First-principles data

NaMg4AlP4 (C2/m), ISPIN = 1 by DFT-r2SCAN => calculated direct gap E_g^dir 1.70 eV
MgZnO2 (P4/mmm) by DFT-HSE06 => calculated direct gap E_g^dir 4.68 eV, ρ 5.30 g/cm^3, ΔE vs. competing phases 62 meV/atom [experimental value: MgZnO2 (alloy, P63mc): band gap 4.5 eV (film)]
CdSi2S5 (C2) by HSEsol => calculated direct gap E_g^dir 3.77 eV, ρ 3.13 g/cm^3, ΔE vs. competing phases 99 meV/atom
In3Hf4Ta3O20 (P2_1) by r²SCANh => calculated direct gap E_g^dir 4.45 eV, ρ 9.32 g/cm^3, ΔE vs. competing phases 47 meV/atom
SrLuCuTe3 (Cmcm) by DFT-HSE06 => calculated direct gap E_g^dir 1.53 eV
Fr2ThI4Br2 (I4/mmm) by DFT-HSE06 => calculated direct gap E_g^dir 3.89 eV
CaZn2Sb2 (P-3m1) by r²SCAN+rVV10 => calculated direct gap E_g^dir 0.16 eV [experimental value: band gap 0.26 eV (polycrystal, thermal gap from the Seebeck maximum)]
Cs3RbTe4 (Pm) by DFT-HSE06 => calculated direct gap E_g^dir 1.89 eV
NaLiTe (P4/nmm) by DFT-HSE06 => calculated direct gap E_g^dir 3.20 eV
NaGeTaO5 (C2/c) by DFT-HSE06 => calculated direct gap E_g^dir 5.25 eV, ρ 5.69 g/cm^3, ΔE vs. competing phases -31 meV/atom
RbKPtP2 (Cmcm) by DFT-HSE06 => calculated direct gap E_g^dir 1.51 eV, calculated SOC-corrected band gap 1.38 eV
double perovskite NaBa2IO6 by DFT-HSE06 => calculated direct gap E_g^dir 4.45 eV
KBePO4 (Pna2_1) by DFT-HSE06 => calculated direct gap E_g^dir 7.32 eV
SbICl8 (Cm) by r²SCAN+D4 => calculated direct gap E_g^dir 2.04 eV
Rh2UO6 (P4_2/mnm) by DFT-HSE06 => calculated direct gap E_g^dir 2.19 eV
KNa2BP2 (I4/mmm) by DFT-HSE06 => calculated direct gap E_g^dir 2.47 eV
NaAgBr2 (Pmmn) by DFT-HSE06 => calculated direct gap E_g^dir 3.65 eV
NaLiPb2Te3 (R3m) by DFT-HSE06 => calculated direct gap E_g^dir 1.90 eV
Rb2ZnTiO4 (Cmc21) by DFT-r2SCAN => calculated direct gap E_g^dir 3.91 eV
Li4H(NH2)3 (Pmm2) by DFT-HSE06 => calculated direct gap E_g^dir 5.06 eV, ρ 0.98 g/cm^3, ΔE vs. competing phases 41 meV/atom
Ba4Cu3FeO8 (P4_2/mmc) by r²SCAN+U => calculated direct gap E_g^dir 1.01 eV
LiCuO2 (R-3m) by DFT-HSE06 => calculated direct gap E_g^dir 2.76 eV, ρ 5.00 g/cm^3
SrGaSnH (P3m1) by DFT-HSE06 => calculated direct gap E_g^dir 1.17 eV, ρ 5.20 g/cm^3, ΔE vs. competing phases -14 meV/atom
Ca2InCr3O8 (R-3m) by r²SCAN+U => calculated direct gap E_g^dir 3.12 eV
CsFeSe2 (C2/m) by DFT-HSE06 => calculated direct gap E_g^dir 2.32 eV
BiFeO3 (Pbam) by PBE+U => calculated direct gap E_g^dir 2.22 eV
ZnB2O4 (I-4) by DFT-PBE => calculated direct gap E_g^dir 5.14 eV
RbTl3(TeO3)2 (C2) by r²SCAN+rVV10 => calculated direct gap E_g^dir 2.91 eV
MnHfCl6 (R-3) by r²SCAN+U+rVV10 => calculated direct gap E_g^dir 3.66 eV
Au2ICl (Amm2) by DFT-HSE06 => calculated direct gap E_g^dir 3.13 eV
NaReN2 (P-6m2) by DFT-HSE06 => calculated direct gap E_g^dir 2.64 eV
Bi2I5Cl (Cm) by DFT-HSE06 => calculated direct gap E_g^dir 2.46 eV